First-principles data

compound; symmetry; system; experiment; functional; result
NaTaN₂; R3̄m, rhombohedral; -2.4% biaxial strain in the (11-20) plane; -; DFT (r2SCAN); "mh* (harmonic average over directions) 0.359 m0; ΔE vs. the undeformed cell 15.94 meV per atom; direction-averaged in-plane stress σip (positive for tension) -9.217 GPa"
BaSn₂; P3̄m1, trigonal; -; volume 34.65 Å³/atom (293 K, diffraction); PBEsol, at 300 K with vibrations; PBEsol volume at room temperature including vibrational effects 34.83 Å3/atom
rock-salt LaS; -; at 1.5 GPa; "LaS (Fm-3m) at ambient pressure: density 5.75 g/cm³ (293 K); LaS (rocksalt, Fm-3m) at ambient pressure: a = 5.857 Å (powder XRD)"; DFT (PBEsol); "lattice parameter along the a axis 5.774 Å; ρ 5.898 g/cc; mean NN distance 2.887 Å; minimum first-shell coordination distance d_min of La 2.887 Å; maximum first-shell bond length around lanthanum 2.887 Å; relative change in volume ΔV/V0 -1.582 %"
1T-Sc2CCl2; P-3m1; -; -; diffusion Monte Carlo on cohesion (with LDA's fixed nodes, against r2SCAN+rVV10); ΔE_coh (DMC − DFT) -0.21 eV atom⁻¹
matlockite-type BaIF; P4/nmm, tetragonal; -; BaIF (P4/nmm): density 5.45 g/cm³ (Eu-doped); DFT (PBE); "ρ 5.16 g/cc; energy above the convex hull of competing phases -36 meV per atom; cohesive energy per atom 4.35 eV atom⁻¹"
Tc₂PdAl₂; I4/mmm, tetragonal; -; -; PBEsol with the coupling to phonons; Sommerfeld coefficient 6.13 mJ/(mol K²)
K3VO3S; P21/m; -; -; DFT (PBE); magnetic moment 0.00 Bohr magnetons per atom
CaYPtGe; Amm2, orthorhombic; -; -; DFT (r2SCAN); magnetic moment 0.00 Bohr magnetons per atom
Tl2PtS2; Cmc21; -; -; r2SCAN+rVV10; magnetic moment 0.00 Bohr magnetons per atom
CoZnTe2; P-3m1; +1.5% uniaxial strain along [11-20]; -; rSCAN; "electronic DOS in a window of about ±0.2 eV centered on the Fermi energy 0.718 states/eV per atom; mean Fermi speed 4.180 10⁵ m/s"
half-Heusler NbIrGe; F4̄3m, cubic; -; -; DFT (r2SCAN); ΔEf -0.73 eV atom⁻¹
GdRhBi; Pnma, orthorhombic; -; -; DFT (r2SCAN); "max. atomic moment 7.08 μB; net magnetization 0.00 T; absolute spin polarisation at the Fermi level 0.0 %; energetic preference for ferromagnetism over the lowest-lying alternative ordering -6 meV per magnetic atom"